DFT results

With DFT-r2SCAN, we obtain for the (102) facet of Pt3Ni (No. 123) (terminated by Pt over NiPt) a work function of 5.39 eV. With DFT-r2SCAN, we obtain for W4B3 (C2/m) an average Bader charge of W of 0.76 e and an average Bader charge of B of -1.01 e. With DFT-r2SCAN, we obtain for Cu3Mg2Ca (No. 194) an average Bader volume per Ca atom of 13.8 Å³, an average Bader volume per Mg atom of 7.4 Å³ and an average Bader volume per Cu atom of 26.4 Å³. Calculations on K3Pb2NbS6 (C2/m) with r2SCAN+rVV10 shifted to the HSE06 gap yield a long-wavelength limit of the optical refractive index n∞ of 3.13, a high-frequency dielectric constant of 9.77, an optical anisotropy Δn in the long-wavelength limit of 0.982, a birefringence at 589 nm of 1.136 and an E_onset (direct absorption, α = 1/μm) of 1.36 eV. Calculations on α-WCl6 with DFT-PBE yield an average volume per atom of 35.3 Å^3/atom. As measured, it has a volume of 25.50 Å³/atom (diffraction). Calculations on Sn3SrBa4O12 (No. 229) with DFT-r2SCAN yield a net magnetization of 0.10 μ_B/atom. With DFT-PBEsol, we obtain for Zr5S4 (I4/m) an average volume per atom of 19.9 Å^3/atom. With DFT-r2SCAN, we obtain for Ce3ON2 (No. 71) an average Bader volume per Ce atom of 18.6 Å³, an average Bader volume per O atom of 12.8 Å³ and an average Bader volume per N atom of 14.4 Å³. Calculations on a neutral B monovacancy in Sr3BO3P (No. 194) (B-rich) with DFT-r2SCAN yield an energy of formation with atoms fixed at their unrelaxed positions of 10.54 eV and a change in total magnetization of 3 μ_B. With DFT-r2SCAN, we obtain for Sn4Zr8CN3 (No. 164) an average volume per atom of 17.5 Å^3/atom. Calculations on Ta3TiN4 (No. 221) with DFT-r2SCAN yield a modulus of rigidity (G) of 153 GPa and a Young's modulus of 399 GPa. Calculations on Rb2U3O20I4 (No. 2) with DFT-r2SCAN yield an electric field gradient Vzz at Rb of 2.31 ×10²¹ V/m², a ηQ(Rb) of 0.82, a magnitude of the Rb quadrupole coupling constant of 7.47 MHz and a maximum rubidium nuclear quadrupole resonance (NQR) frequency of 4.13 MHz. With r2SCAN shifted to the HSE06 gap, we obtain for Fe2ScSi2 (No. 57) a long-wavelength limit of the optical refractive index n∞ of 6.26, a high-frequency dielectric constant of 39.2, a n at 589 nm of 3.81, an optical anisotropy Δn in the long-wavelength limit of 0.704, a birefringence at 589 nm of 0.388 and an E_onset (direct absorption, α = 1/μm) of 0.39 eV. With r2SCAN+rVV10, we obtain for wurtz-stannite AgCd2GaS4(100) on a cubic RuSi(100) substrate an ideal work of separation (W_sep) of 1.63 J/m^2, a shortest interatomic distance across the interface of 2.33 Å and a dipole-induced potential shift at the interface of 0.481 eV. Calculations on corkite (PbFe3PO14SH6) with r2SCAN+U yield a modulus of rigidity (G) of 46.7 GPa, a Young's modulus of 115 GPa, a lateral contraction ratio ν of 0.23, a mass per unit volume of 4.28 g cm⁻³, a bulk modulus B of 71.8 GPa and a universal elastic anisotropy index of 0.11. Experimentally, it has a density of 4.295 g/cm³ (corkite). With r2SCAN+SOC, we obtain for InPb2TlBr6 (No. 146) a hole-band spin splitting of 0.00 meV, a spin-splitting parameter α of the valence band of 0.06 eV Å, a SOC-induced conduction-band spin splitting of 370 meV and a spin-splitting parameter α of the conduction band of 1.8 eV Å. Calculations on BeO (No. 225) with DFT-r2SCAN yield a modulus of rigidity (G) of 159 GPa and a Young's modulus of 397 GPa. When BeO (P63mc) is measured, the shear modulus is 168 GPa (isotropic average of measured elastic constants) and the Young's modulus is 310 GPa (ceramic). With r2SCAN+rVV10, we obtain for R-3m GeSb2Te4(0001) on P63/mmc MoTe2(0001) an ideal work of separation (W_sep) of 0.286 J/m^2, a shortest interatomic distance across the interface of 3.80 Å and a dipole-induced potential shift at the interface of -0.0150 eV. Calculations on Ni7Fe2 (No. 189) with DFT-r2SCAN yield an average Bader charge of Fe of 0.37 e and an average Bader charge of Ni of -0.11 e. Calculations on Mg5O6H2 (No. 164) with DFT-HSE06 yield a theoretical band gap of 6.01 eV. Calculations on VTaMnO6 (No. 163) with r2SCAN+SOC yield a manganese orbital moment m_orb for S ∥ c of -0.004 μ_B. With DFT-r2SCAN, we obtain for CdMgSi2P4 (No. 82) a wavenumber of the most intense Raman band of 189 cm⁻¹, an area % of the strongest Raman peak of 43, a Raman efficiency of the strongest peak of 470 ×10⁻⁹ per cm per sr, a total Raman scattering efficiency of 1100 ×10⁻⁹ per cm per sr and an average electronic contribution to the dielectric constant of 8.64. Calculations on amorphous Ge24Se54Te22 with r2SCAN+rVV10 (remark: a learned potential made the glass) yield a mean Born effective charge (BEC) on germanium atoms of 2.37 e, a mean Born effective charge (BEC) on selenium atoms of -1.18 e and a mean Born effective charge (BEC) on tellurium atoms of 0.31 e. Calculations on amorphous Si81H19 at 2.291 g/cm³ with r2SCAN+rVV10 (remark: a learned potential made the glass) yield a Young's modulus of 99.472 GPa, a mean bond length of 2.329 Å, an energy of formation ΔEf of 0.247 eV/atom and a mean normal stress (positive in compression) of 4.045 GPa.